DFT results

Within HISS, a chlorine dopant on a selenium site in a sheet of Se2Te (1/24 substitution) is found to have a theoretical gap between filled and empty levels of 1.234 eV, a net spin moment of the cell of 1 μB and a largest spin moment on one atom of 0.532 μB.
Within r2SCAN+rVV10, monoclinic K2SiO2(OH)2·5H2O (space group P21, monoclinic) is found to have an electron effective mass of 0.52 electron masses.
Within DFT-r2SCAN, orthorhombic Al2Ga2MgO8Zn (space group Imm2, orthorhombic) (remark: doubtful) is found to have a hole mass (harmonic mean over directions) of 2.250 m_e.
Within r2SCAN with HSE06 band edges, Au3In in contact with AlSb(001) (remark: this method failed its lab check) is found to have an electron barrier of 1.12 eV and a hole barrier of 0.45 eV.
ScTi2Fe9 (space group R-3m) was studied in r2SCAN with spin–orbit coupling, where its orbital moments (spins along c, Sc) equals -0.005 μB and its orbital moments (spins along a, Sc) equals -0.002 μB.
Gd2ReC2 (space group Pnma) was studied in DFT-r2SCAN, where its states at the Fermi level per eV per atom of its element (Gd 5d) equals 0.19, its states at the Fermi level per eV per atom of its element (Gd 4f) equals 0.018, its states at the Fermi level per eV per atom of its element (Re 5d) equals 0.27 and its states at the Fermi level per eV per atom of its element (C 2p) equals 0.077.
A neutral Zn interstitial in Ba3ZnO4 (space group R-3c) (32-atom cell, from the pure elements) was studied in PET-OMat-S (machine-learned potential), where its formation energy equals 2.58 eV.
Within r2SCAN+rVV10, tetragonal ZnP2(001) on a cubic Rb2SnCl6(111) substrate, lattice match 2 is found to have a work of separation of 0.215 J/m², a shortest distance across of 2.69 Å and an interface dipole of 0.693 eV.
Within DFT-r2SCAN, tetragonal AgIn5Sr (space group P4/mmm, tetragonal) is found to have an absorption of a small sphere in water (400 to 700 nm) of 14 μm²/μm³ and an absorption of a small sphere in water (700 to 1350 nm) of 2.7 μm²/μm³.
Within DFT-r2SCAN, Y5Co2Al2 (space group Pbam) is found to have a states at the Fermi level of 0.54 per eV per atom.
Within DFT-r2SCAN, tetragonal Ba4C2CuLiO10 (space group I-42m, tetragonal) is found to have a magnetic moment of 0.00 μB per atom.
α-strontium orthophosphate (space group R-3m, rhombohedral) was studied in PBE+D3, where its volume equals 12.8 Å³ per atom. Experimentally, it has a volume of 12.76 Å³/atom (300 K, diffraction).
Ca3OsO6 (space group P21/c) was studied in DFT-r2SCAN, where its gap slope with pressure equals -2.8 meV/GPa, its theoretical gap slope with log volume equals 0.36 eV, its theoretical least direct gap slope with log volume equals 0.30 eV, its log moment slope with log volume equals 0.13 and its hydrostatic bulk modulus equals 130 GPa.
Within r2SCAN shifted to the HSE06 gap, RbY2CuS4 (space group Cmcm) is found to have a refractive index at long wavelengths of 2.34, an electronic permittivity of 5.48, a refractive index at 589 nm of 2.49, a birefringence at long wavelengths of 0.128, a birefringence at 589 nm of 0.160 and an onset of direct absorption at 1 per μm of 2.56 eV.
Within DFT-PBEsol, tetragonal Be2Cd3SSe4 (space group I-4m2, tetragonal) is found to have an elastic constant C13 of 54.42 GPa, an elastic constant C33 of 96.59 GPa, an elastic constant C44 of 25.93 GPa, a Poisson's ratio (Hill average) of 0.340, a longitudinal speed of sound in a polycrystal of 4.251 km/s and a transverse speed of sound in a polycrystal of 2.093 km/s.
hexagonal BMnTi (space group P-62m, hexagonal) was studied in r2SCAN with spin–orbit coupling, where its spin magnetisation equals 0.60 T.
orthorhombic hafnium dioxide (space group Pbcn, orthorhombic) was studied in DFT-HSE06, where its volume equals 12.1 Å³ per atom. As measured, HfO2 (P21/c) has a volume of 11.53 Å³/atom (diffraction).
tetragonal CuKNa2O2 (space group I4mm, tetragonal) was studied in DFT-r2SCAN (remark: signs depend on the cell's orientation), where its second-harmonic coefficient (d33) equals -0.40 pm/V and its second-harmonic coefficient (d31) equals -0.27 pm/V.
Within DFT-r2SCAN, rhombohedral Ca4ClIN2 (space group R-3m, rhombohedral) ((11-20) in-plane biaxial strain of +2.4%) is found to have an energy relative to the unstrained cell of 9.083 meV/atom and a mean in-plane stress, positive in tension of 2.784 GPa.
Y2TiCoSi2 (space group P-4m2) was studied in DFT-PBEsol, where its formation energy equals -0.71 eV per atom.
Within HSE06 with spin–orbit coupling, conduction electrons in orthorhombic Ag2CdGeS4 (space group Pna21, orthorhombic) is found to have a highest power factor over relaxation time (300 K) of 1.8 ×10¹⁰ W/(m K² s), a highest power factor over relaxation time (600 K) of 4.8 ×10¹⁰ W/(m K² s) and a highest power factor over relaxation time (900 K) of 8.5 ×10¹⁰ W/(m K² s).
Within DFT-r2SCAN, rhombohedral Ir3La2Sn (space group R-3m, rhombohedral) is found to have a mean Bader charge (La) of 1.44 e, a mean Bader charge (Ir) of -1.08 e and a mean Bader charge (Sn) of 0.36 e.
Within DFT-r2SCAN, tetragonal BiGa3Pd4Sr2 (space group P-4m2, tetragonal) is found to have a plasma frequency of 4.29 eV, a rms Fermi velocity of 5.96 ×10⁵ m/s, a resistivity times mean free path of 16.8 ×10⁻¹⁶ Ω m², a lowest plasma frequency of 2.70 eV, a highest plasma frequency of 4.90 eV and a resistivity times mean free path along best axis of 12.9 ×10⁻¹⁶ Ω m².
tetragonal BrCaCsI2 (space group P4/mmm, tetragonal) was studied in r2SCAN+rVV10, where its energy above hull equals 22 meV/atom, its cohesive energy equals 3.44 eV/atom, its density equals 3.97 g/cm³ and its formation energy with spin-orbit coupling equals -1.956 eV/atom. Measurements on BrCaCsI2 (phase not stated) find a density of 3.9 g/cm³ (single crystal, Eu-doped).